Simulation summary

With r²SCAN, we obtain for L10 IrMn (No. 123) a density of 15.08 g/cm³, an energy above competing phases of -130 meV/atom and a states at Fermi level of 0.48 per eV per atom.
With r2SCAN with HSE06 band edges, we obtain for Y vacancy in YScO3 (Ibca) (site 8d at 0.25 0.03 0, in the growth that favours it most) (remark: further charges may be stable) a formation energy with Fermi level at valence band top (charge +2) of 3.27 eV, a formation energy with Fermi level at valence band top (charge +1) of 4.23 eV, a formation energy with Fermi level at valence band top (charge 0) of 5.23 eV, a formation energy with Fermi level at valence band top (charge -1) of 6.92 eV, a formation energy with Fermi level at valence band top (charge -2) of 8.60 eV and a formation energy with Fermi level at valence band top (charge -3) of 10.56 eV.
With GGA-PBEsol, we obtain for the (10$\bar{1}$0) facet of Co$_3$VZr$_2$ (No. 194) (d$_{slab}$ = 13.0 Å) a calculated band gap of 0.00 eV.
Calculations on YPd2Sn (Fm-3m) with anisotropic Eliashberg theory in r2SCAN yield a superconducting temperature by anisotropic Eliashberg theory in r2SCAN of 6.4 K. In experiments on it, the superconducting temperature is 4.9 K.
With r²SCAN, we obtain for Al$_3$FeNbSc (No. 166) a density of 4.74 g/cm³, an energy above competing phases of 20 meV/atom, a cohesive energy of 4.73 eV/atom and a states at Fermi level of 0.56 per eV per atom.
Calculations on Bi$_2$SnLa$_4$ (No. 122) with r2SCAN+rVV10 yield a mean Bader basin volume (La) of 26.5 Å³, a mean Bader basin volume (Sn) of 43.3 Å³ and a mean Bader basin volume (Bi) of 44.1 Å³.
With r2SCAN+rVV10, we obtain for Sn$_2$La$_5$P$_2$ (No. 64) a reflectance (450 nm) of 43 %, a reflectance (550 nm) of 39 %, a reflectance (633 nm) of 41 % and a reflectance (650 nm) of 42 %.
Calculations on RbK2NpO5 (Immm) with r2SCAN shifted to the HSE06 gap+SOC yield an onset of direct absorption at 1 per μm of 2.91 eV, a calculated onset above band gap of 0.14 eV, an onset of direct absorption at 10 per μm of 4.17 eV, a direct absorption at 589 nm of 0.00 per μm and an efficiency of an ideal solar cell 0.5 μm thick by direct absorption of 5.0 %.
With r²SCAN, we obtain for Sn$_2$Al$_3$AuY$_3$ (No. 189) a unscreened plasma energy of free electrons of 3.53 eV, a least unscreened plasma energy over polarisations of 2.85 eV, a lowest plasmon of 14.22 eV, a sunlight absorbed by an opaque piece of 45 %, a daylight through a 10 nm film of 20 % and a width of hyperbolic range of 0.00 eV.
With GGA-PBEsol, we obtain for VAlO$_4$ (No. 216) (under 3 GPa pressure) a volume of 20.5 Å³/atom.
Calculations on CdCN$_3$H$_6$I$_3$ (No. 9) with r²SCAN yield a refractive indices for light polarised (at θ = 74° from z and φ = 0° from x) of 1.785, a refractive indices for light polarised (along c) of 1.848 and a refractive indices for light polarised (along b) of 1.877.
With r2SCAN+rVV10, we obtain for Bi$_2$La$_4$N$_2$S (No. 12) a field gradient Vzz (Bi) of 95.8 ×10²¹ V/m², a field gradient's asymmetry (Bi) of 0.27, a quadrupole coupling size (Bi) of 978 MHz, a highest NQR line (Bi) of 162 MHz, a field gradient Vzz (N) of -1.39 ×10²¹ V/m² and a field gradient's asymmetry (N) of 0.44.
Calculations on AuAsCO (No. 11) (at the lattice parameters of AgAsCO) with TM yield a calculated band gap of 0.76 eV.
With r²SCAN, we obtain for CoGe (No. 191) a reflectance (450 nm) of 40 %, a reflectance (550 nm) of 46 %, a reflectance (633 nm) of 59 % and a reflectance (650 nm) of 59 %.
With r2SCAN+rVV10 with HSE06 band edges, we obtain for a film of tetragonal ZnSnAs$_2$(110) on orthorhombic P$_2$O$_5$(100) a valence offset (film less substrate) of 5.85 eV and a conduction offset (film less substrate) of -1.11 eV.
Calculations on AlMg$_2$AgO$_4$ (No. 121) with HSE yield a mean electron mass of 0.36 m_e.